First-principles data

When rhombohedral Ga4AlP3Sb2 (R3m) is calculated with PET-MAD-S 1.6 (machine-learned potential), the atomic volume is 23.6 A^3/atom. We ran r2SCAN on LiH2AsO4 (Pna21) (at 300 K) and found that its cubic-to-harmonic force ratio in percent at classical thermal displacements is 18, its 4ph percentage of the scattering rate of heat-carrying modes is 31 and its wave-like tunneling share of κL in percent is 30. We ran r2SCAN on tetragonal CsRa2Nb3O10 (P4/mmm) and found that its energy above hull (E_hull) is 9 meV per atom, its cohesive energy (E_coh) is 6.19 eV per atom, its calculated density is 6.60 g/cm³ and its SOC-corrected formation energy is -2.985 eV per atom. We ran HSE06+D3 on body-centered cubic Ar and found that its computed lowest direct band-gap energy E_dir is 10.18 eV and its ΔE vs. HCP is 3.36 meV per atom. Experiment gives Ar (Fm-3m) a band gap of 14.2 eV (exciton series limit in absorption and reflection). When cubic ZnNi5Se8 (F-43m) is calculated with r2SCAN, the Curie point is 368 K, the mean-field ordering temperature is 465 K, the Weiss constant θ is -154 K and the spin-wave bandwidth is 371 meV. When monoclinic Ca2Rh2GaSn3 (Cm) is calculated with r2SCAN, the resistivity–mean free path product along the worst axis is 22.4 ×10⁻¹⁶ Ω m². When the interface between TaNi3 and Si(001) is calculated with r2SCAN, the interfacial energy σ is 0.02 J/m2. We ran r2SCAN+rVV10 on Tl2Nb3Br9 (C2/m) and found that its elastic stiffness constant C44 is 4.3 GPa, its elastic stiffness constant C55 is 6.9 GPa, its elastic stiffness constant C66 is 14.1 GPa, its elastic stiffness constant C15 is 1.8 GPa, its elastic stiffness constant C25 is -1.7 GPa and its elastic stiffness constant C35 is 1.4 GPa. We ran r2SCAN+rVV10 shifted to the HSE06 gap on Rb2ZnNp2S6 (C2/m) and found that its computed E_onset − Eg is 0.01 eV, its direct-transition absorption onset at α = 10 × 10⁴ cm⁻¹ is 3.37 eV, its α_dir(589 nm) is 0.00 per μm and its limiting efficiency of a 0.5-micrometre-thick solar cell based on the direct absorption spectrum is 12.3 %. We ran r2SCAN on monoclinic Zr4PdCu3 (Cm) and found that its unscreened Drude ħω_p is 2.10 eV, its minimum unscreened plasma energy over polarizations is 1.86 eV, its ħω of the lowest plasmon is 14.93 eV, its Q_LSP (−ε′/ε″) at 633 nm is 0.36, its absorptance averaged over the solar spectrum in the opaque limit is 40 % and its VLT (10 nm film) is 28 %. We ran r2SCAN on monoclinic Rb2TeO3 (C2/m) and found that its mean Bader charge on rubidium atoms is 0.87 e, its mean Bader charge on tellurium atoms is 2.11 e and its mean Bader charge on oxygen atoms is -1.28 e. We ran r2SCAN on La2Au4GaSi3 (P-4m2) and found that its computed band gap including spin-orbit coupling is 0.00 eV. We ran r2SCAN on La2Bi4O9 (C2) and found that its elastic stiffness constant C11 is 121 GPa, its elastic stiffness constant C12 is 49.8 GPa, its elastic stiffness constant C13 is 58.6 GPa, its elastic stiffness constant C22 is 118 GPa, its elastic stiffness constant C23 is 70.1 GPa and its elastic stiffness constant C33 is 140 GPa. We ran r2SCAN+rVV10 on Fm-3m LiF(100) on Fd-3m Si(100) and found that its ideal work of separation (W_sep) is 0.263 J/m2, its shortest nearest-neighbor distance across the interface is 2.85 Å and its interfacial dipole energy is -1.06 eV. When orthorhombic CoNiSiP (Pmc2_1) is calculated with r2SCAN, the enthalpy of formation is -0.47 eV per atom. When triclinic La2YScO6 (P1) is calculated with HSE06+BSE (remark: doubtful), the electron–hole binding energy of the lowest direct excitonic state is 0.722 eV, the optical gap (lowest bright exciton) is 5.111 eV and the refractive index at 589 nm including excitonic effects is 2.030.